Compound, Space group, Theory, Remark, Average volume per atom [Å3/atom], experimental value
NiPt3Zn, C2/m, r2SCAN, -, 14, -
tetragonal LaFe2Si2, "I4/mmm, No. 139", PBEsol, -, 16, -
ThCu4Au, F-43m, r2SCAN, -, 16, -
monoclinic SnV(PO4)2, "P2_1/m, No. 11", r2SCAN+U, -, 12, -
trigonal ReFePd, "P3m1, No. 156", PBEsol, not the ground state; doubtful, 13, -
orthorhombic MgIn3, "Fmmm, No. 69", HSE12, -, 25, -
orthorhombic Li2CaGeSe2S2, "Fmm2, No. 42", r2SCAN, -, 21, -
hexagonal LaSb, "P6_3/mmc, No. 194", BLYP, -, 38, LaSb (Fm-3m): volume 34.35 Å³/atom (diffraction)